First-principles data

Formula & Symmetry & System & Theory & Remark & Net moment [μB per atom] & measured \\
\hline
RhZr$_{3}$ & I$\bar{4}$2m, #121 & - & DFT-r2SCAN & - & 0.07 & - \\
FeAlSr$_{6}$O$_{2}$ & Fm$\bar{3}$m, #225 & -1.5% uniaxial strain along [111] & DFT-HSE06 & doubtful: the run may have ended in a false, metastable or unconverged electronic or spin state & 0.14 & - \\
CoPt3 & Pm-3m & spins up-up-down-down & AM05 & - & 0.00 & Co0.25Pt0.75 (Pm-3m): saturation moment per atom = 0.7 μB \\
Ti5Mn4Ag & P4/mmm & - & DFT-r2SCAN & - & 0.21 & - \\
Sc$_{3}$LiS$_{4}$ & R$\bar{3}$m, #166 & - & DFT-r2SCAN & - & 0.00 & - \\
Sn$_{5}$GaMn$_{6}$Zr & P$\bar{6}$m2, #187 & - & DFT-r2SCAN & - & 0.00 & - \\
MnGe2Te4 & R-3m & - & r2SCAN+rVV10 & - & 0.00 & - \\
WAl$_{15}$O$_{24}$ & R32, #155 & - & DFT-r2SCAN & - & 0.00 & - \\
TaCo2Al & Fm-3m & -0.75% biaxial strain in the (001) plane & r2SCAN+rVV10 & - & 0.50 & unstrained TaCo2Al (Fm-3m): saturation moment per atom = 0.375 μB \\
Pt$_{9}$MnTa$_{2}$ & P4/mmm, #123 & - & DFT-r2SCAN & - & 0.41 & - \\
SnPdFe$_{2}$ & P2$_{1}$/m, #11 & - & DFT-r2SCAN & the magnetic order is undecided & 1.35 & - \\
Sn$_{2}$AuNi & P$\bar{3}$m1, #164 & - & DFT-r2SCAN & - & 0.00 & - \\
Mn2FeGaO6 & P1 & - & r2SCAN+U & - & 0.30 & - \\
CuAg$_{2}$YF$_{8}$ & P$\bar{1}$, #2 & - & r2SCAN+U & - & 0.00 & - \\
OsRa$_{3}$O$_{6}$ & I4/m, #87 & - & DFT-r2SCAN & - & 0.00 & - \\
GaVIr$_{2}$ & I4/mmm, #139 & - & DFT-r2SCAN & - & 0.12 & - \\
Hf4NbMoSe6Te6 & P1 & - & r2SCAN+rVV10 & - & 0.07 & - \\
Cu$_{3}$K$_{4}$F$_{10}$ & I4/mmm, #139 & - & r2SCAN+U & - & 0.00 & - \\
Co$_{3}$Zr$_{3}$Sb$_{3}$H$_{2}$ & P$\bar{6}$2m, #189 & - & DFT-r2SCAN & - & 0.18 & - \\
GaHf$_{3}$ & Pm$\bar{3}$m, #221 & - & DFT-r2SCAN & - & 0.00 & - \\
PuCaLi$_{2}$Cl$_{8}$ & P$\bar{1}$, #2 & - & r2SCAN+U & - & 0.33 & - \\
Al$_{17}$Fe$_{4}$Yb$_{5}$Si$_{6}$ & P4/mmm, #123 & - & DFT-r2SCAN & - & 0.00 & - \\
V2Ni5Ru & Pbam & - & DFT-r2SCAN & - & 0.00 & - \\
Mn4O5(OH)3 & Pm & - & r2SCAN+U & - & 0.00 & - \\
Ti2TaCo3 & Imma & - & DFT-r2SCAN & - & 0.62 & - \\
YNaO$_{2}$ & R$\bar{3}$m, #166 & - & r2SCAN+rVV10 & - & 0.00 & - \\
ZnN$_{2}$H$_{4}$Te & P2$_{1}$, #4 & - & r2SCAN+rVV10 & - & 0.00 & - \\
Ga$_{2}$Ru$_{2}$Y & I4/mmm, #139 & - & DFT-r2SCAN & - & 0.17 & - \\
Ni$_{6}$Fe$_{5}$Mn & Cmmm, #65 & - & DFT-r2SCAN & - & 1.85 & - \\
PdFeAs & P4/nmm, #129 & on the lattice of FePdP & DFT-r2SCAN & - & 0.40 & - \\
Fr2MnBr5 & I4mm & - & r2SCAN+U+rVV10 & - & 0.50 & - \\
V$_{2}$ScSr$_{3}$O$_{9}$ & P$\bar{3}$m1, #164 & - & r2SCAN+U & - & 0.07 & - \\